Calculated properties

Compound; Symmetry; Method; Result; measured
TiVMoO6; P42nm; r²SCAN + spin-orbit coupling; "MAE per unit volume -0.25 MJ/m³; magnetocrystalline energy -0.074 meV per magnetic atom; total spin magnetisation (μ₀M_spin) 0.24 T"; -
Mn2PdN; R-3m; r²SCAN + spin-orbit coupling; "MAE per unit volume 0.41 MJ/m³; magnetocrystalline energy 0.063 meV per magnetic atom"; -
CoMnSeO6; C2/c; r²SCAN + spin-orbit coupling; "MAE per unit volume 0.95 MJ/m³; magnetocrystalline energy 0.51 meV per magnetic atom; μ₀H_a 4.4 T; κ (magnetic hardness) 2.01; theoretical maximum energy product 59 kJ/m³; total spin magnetisation (μ₀M_spin) 0.54 T"; -
MnFe4B2P; I4/mcm; r²SCAN + spin-orbit coupling; "MAE per unit volume -0.48 MJ/m³; magnetocrystalline energy -0.047 meV per magnetic atom; total spin magnetisation (μ₀M_spin) 1.68 T"; MnFe4B2P (alloy, tetragonal Cr5B3 type, I4/mcm): saturation moment per atom 0.9387 μB (5 K, SQUID magnetometry)
MoFe2Pt; I-4m2; r²SCAN + spin-orbit coupling; "MAE per unit volume 2.20 MJ/m³; magnetocrystalline energy 0.37 meV per magnetic atom; μ₀H_a 6.6 T; κ (magnetic hardness) 2.00; theoretical maximum energy product 138 kJ/m³; total spin magnetisation (μ₀M_spin) 0.83 T"; -
NbFeRhPt; Pmmm; r²SCAN + spin-orbit coupling; "MAE per unit volume 2.08 MJ/m³; magnetocrystalline energy 0.75 meV per magnetic atom; μ₀H_a 14 T; κ (magnetic hardness) 4.26; theoretical maximum energy product 29 kJ/m³; total spin magnetisation (μ₀M_spin) 0.38 T"; -
Sc3MgFe; Pmma; r²SCAN + spin-orbit coupling; "MAE per unit volume 0.30 MJ/m³; magnetocrystalline energy 0.20 meV per magnetic atom"; -
CrCo2Pt3; Cmmm; r²SCAN + spin-orbit coupling; "MAE per unit volume 1.92 MJ/m³; magnetocrystalline energy 0.33 meV per magnetic atom; μ₀H_a 7.3 T; κ (magnetic hardness) 2.36; theoretical maximum energy product 86 kJ/m³; total spin magnetisation (μ₀M_spin) 0.66 T"; -
Sc2Mn3Co; C2/m; r²SCAN + spin-orbit coupling; "MAE per unit volume 0.84 MJ/m³; magnetocrystalline energy 0.12 meV per magnetic atom; μ₀H_a 7.2 T; κ (magnetic hardness) 3.50; theoretical maximum energy product 17 kJ/m³; total spin magnetisation (μ₀M_spin) 0.29 T"; -
Ba2SrF8; C2/m; r²SCAN + spin-orbit coupling; "MAE per unit volume 0.037 MJ/m³; magnetocrystalline energy 0.010 meV per magnetic atom"; -